Calculated properties

ScTa5C4 (space group C2/m) by r²SCAN => nearest neighbours (Ta–C) 2.15 Å, nearest neighbours (Sc–C) 2.24 Å
InP/AlAs0.5Sb0.5 on InP(001) by HSE06 + spin-orbit coupling => electron barrier from the first layer into the second 0.622 eV, hole barrier from the first layer into the second -0.440 eV, calculated first layer's gap 1.38 eV, calculated second layer's gap 1.57 eV
BaBSe3 (space group C2/m) by r2SCAN+rVV10 => reflectance (450 nm) 12 %, reflectance (550 nm) 35 %, reflectance (633 nm) 38 %, reflectance (650 nm) 39 %
CdTeO2F2 (space group I41md), (100) surface by r²SCAN => surface ionization energy 7.6 eV
Cs₂LaPuO₆ (space group Fm-3m) by r2SCAN+U => sizes of spin moments (with spin-orbit coupling, Pu) 1.19 μB
Y5Ir2Pd (space group I4/mcm) by r²SCAN => electrons per atom (filled shells, Y 4d) 2.0, band centre from the Fermi level (filled shells, Y 4d) -2.21 eV, electrons per atom (filled shells, Ir 5d) 8.1, band centre from the Fermi level (filled shells, Ir 5d) -2.78 eV, electrons per atom (filled shells, Pd 4d) 9.3, band centre from the Fermi level (filled shells, Pd 4d) -3.02 eV
orthorhombic ZnGeN2 (space group Pna21) by r²SCAN => longest distance from Ge to its first shell of neighbours 1.866 Å
ordered CdTe₀.₂₅Se₀.₇₅ (space group P-43m) by HSE => calculated least direct gap 1.40 eV, calculated band gap with spin-orbit coupling 1.21 eV, calculated least direct gap with spin-orbit coupling 1.21 eV
MgHf₂C (space group R-3m) by GGA-PBEsol => volume 18 Å³ per atom
nickel phosphorus triselenide (NiPSe₃) (space group C2/m), at 600 K by r2SCAN+rVV10 => median free path (heat carriers) 35 nm, median speed (heat carriers) 2.6 km/s, median lifetime (heat carriers) 11 ps
monoclinic bismuth scandium oxide, point defect Sc(Bi), in the growth that favours it most by r2SCAN with HSE06 band edges (remark: further charges may be stable) => formation energy with Fermi level at valence band top (charge 0) 1.25 eV, formation energy with Fermi level at valence band top (charge -1) 4.95 eV, formation energy with Fermi level at valence band top (charge -2) 8.31 eV
silver difluoride (AgF₂) (space group Cmce) by r²SCAN => volume 14 Å³ per atom [experimental value: AgF2 (Pbca): volume = 13.80 Å³/atom (diffraction)]
Ti₈Ta(110) slab (space group I4/mmm), 18.4 Å film by HSEsol => work function 4.0 eV
Sr3PtSn3 (space group P-1), Sb substituting for Sn (next to 1 Pt and 1 Sn), 1 in 12 by r2SCAN+D3(BJ)-ATM (remark: doubtful: it includes the strain energy of another functional's geometry) => substitution energy -0.6 eV
FrPaBr₆ (space group R-3m) by r2SCAN+rVV10 => volume 41 Å³ per atom
CaIr₄As₁₂ (space group Im-3) by r²SCAN => states at Fermi level with spin-orbit coupling 0.28 per eV per atom
a-AlLaO₃/Ge stack by r²SCAN (remark: a learned potential made the glass; this method failed its lab check) => insulator density 4.780 g/cm³, insulator's optical permittivity 3.421
K₂PtCl₄F₂ (space group I4/mmm) by r²SCAN => energy of formation -1.7 eV per atom
Ce3Al4Si6 (space group P-3m1) by r²SCAN => nearest neighbours (Si–Si) 2.41 Å, nearest neighbours (Al–Si) 2.50 Å, nearest neighbours (Ce–Si) 3.05 Å
Hg₂AuInS₄ (space group I-42m) by r2SCAN+rVV10 => quadrupole coupling size (S) 4.33 MHz, highest NQR line (S) 2.40 MHz
ScSi deposited on Si (111), with interfacial N by r²SCAN => interface energy 0.44 J/m²
CaBi₂F₁₂ (space group P-1) by r2SCAN+rVV10 => energy above hull 0.0 meV/atom, cohesive energy 3.68 eV/atom, density 5.17 g/cm³, formation energy with spin-orbit coupling -2.413 eV/atom
lithium hydride (LiH) (space group Fm-3m) by r²SCAN => isochoric specific heat at 298 K 3.35 J/(g K)
ferroelectric lithium metatantalate by PBE0 => static permittivity 37 [experimental value: static permittivity = 45 (single crystal)]
I41/amd YSi2(001) on Fm-3m RbCl(100) by r2SCAN+rVV10 => shortest distance across 2.65 Å, interface dipole 1.35 eV
Zn₂MoO₄(Se₀.₅Te₀.₅O₃) (space group P2₁), statistically disordered mixed crystal by r²SCAN => energy of formation -1.7 eV per atom
AgScP₂Se₆ (space group P-31c) by HSE => calculated least direct gap 2.46 eV, calculated band gap with spin-orbit coupling 2.38 eV
Y₅Rh₂Pd (space group I4/mcm) by r²SCAN => states at the Fermi level 0.83 per eV per atom
Ba₂CaOsO₆ (space group Fm-3m) by r²SCAN => highest NQR line (O) 0.668 MHz
Ca₂NiIr₃ (space group R-3m) by r²SCAN => states at the Fermi level 0.56 per eV per atom
SrLa₇(100) slab (space group Immm), 9.2 Å film by r²SCAN => surface energy 0.8 J/m²
V2Te3 (space group R-3c) by r2SCAN+DMFT at 600 K with a fixed double counting => magnetic ions' share of the states at the poorer edge of the gap by DMFT, taken as 0 if there is no gap or a wide band sets it 0.00 %